{"formula": "tetragonal BaPdSi₃", "sg": "I4mm, #107", "xc": "PBEsol", "volume [Å3/atom]": 19.3}
{"formula": "rhombohedral Na₃Li₃ZnF₈", "sg": "R3̄m, #166", "xc": "r2SCAN", "volume [Å3/atom]": 10.8}
{"formula": "rock salt samarium(II) telluride", "case": "4f electrons not frozen in the core", "xc": "r²SCAN0", "volume [Å3/atom]": 36.8}
{"formula": "tetragonal Rh₅Ir", "sg": "P4/mmm, #123", "xc": "r2SCAN", "volume [Å3/atom]": 13.8}
{"formula": "cubic LiNbRhGa", "sg": "F4̄3m, #216", "xc": "HSE06", "volume [Å3/atom]": 14.0}
{"formula": "trigonal KAu₃S₂", "sg": "P3̄m1, #164", "xc": "r2SCAN", "volume [Å3/atom]": 27.1}
{"formula": "tetragonal KMnSe₂", "sg": "I4̄m2, #119", "xc": "PET-OMat-S (machine-learned potential)", "volume [Å3/atom]": 27.0}
{"formula": "InSbGeTe4", "sg": "R3m", "xc": "r²SCAN+rVV10", "volume [Å3/atom]": 30.4}
{"formula": "LiNbO2", "sg": "P63/mmc", "case": "+1.6% biaxial strain in the (11-20) plane", "measured": "unstrained LiNbO2 (P63/mmc): volume 9.66 Å³/atom (diffraction)", "xc": "r2SCAN", "volume [Å3/atom]": 9.8}
{"formula": "orthorhombic Re₃Fe₃Ga₂", "sg": "Pmmm, #47", "xc": "PBEsol", "volume [Å3/atom]": 13.1}
{"formula": "monoclinic C₅H₁₀N₂O₆", "sg": "P2₁, #4", "case": "pressure: 8 GPa", "measured": "C5H10N2O6 (P21) at ambient pressure: volume 9.01 Å³/atom (80 K, diffraction)", "xc": "rVV10", "remark": "doubtful: the cell isn't fully relaxed", "volume [Å3/atom]": 7.1}
{"formula": "tetragonal Nb₃Ru₄Zn", "sg": "P4/mmm, #123", "xc": "r2SCAN", "volume [Å3/atom]": 15.1}
{"formula": "orthorhombic lithium metaborate", "sg": "Pca2₁, #29", "measured": "LiBO2 (P21/c): volume 9.26 Å³/atom (diffraction)", "xc": "r2SCAN", "volume [Å3/atom]": 7.2}
{"formula": "tetragonal MnCu₄Al₅", "sg": "P4/mmm, #123", "xc": "LDA", "volume [Å3/atom]": 12.4}
{"formula": "rhombohedral B₅PAsSb₃", "sg": "R3m, #160", "xc": "CHGNet 0.3.0 (machine-learned potential)", "volume [Å3/atom]": 16.0}
{"formula": "trigonal Ta₃V₈Sn", "sg": "P3m1, #156", "xc": "r2SCAN", "volume [Å3/atom]": 15.1}